Computed values

PBEsol+SOC run on beta-ErH2, under biaxial strain of +2% in the (110) plane finished: density of states within about 0.2 eV of the Fermi level = 2.234 states/eV per atom, largest spin moment on one atom = 2.376 μB, largest orbital moment on one atom, in size = 3.061 μB; vs experiment: unstrained ErH2 (Fm-3m): ordered moment = 2.75 μB (powder, for Er, 166Er Mössbauer hyperfine field)
PBEsol+SOC run on HfCo2In in Fm-3m finished: density of states within about 0.2 eV of the Fermi level = 0.432 states/eV per atom, largest spin moment on one atom = 0.613 μB, largest orbital moment on one atom, in size = 0.034 μB
r2SCAN meta-GGA run on Mo3Pt3Co2 in Pmm2, applied [001]–[100] shear of +4.5% finished: density of states within about 0.2 eV of the Fermi level = 0.782 states/eV per atom, spin polarisation near the Fermi level = -21.34 %, largest spin moment on one atom = 1.824 μB
HSE12s run on Ru3PtAl4 in Pmmm finished: density of states within about 0.2 eV of the Fermi level = 0.222 states/eV per atom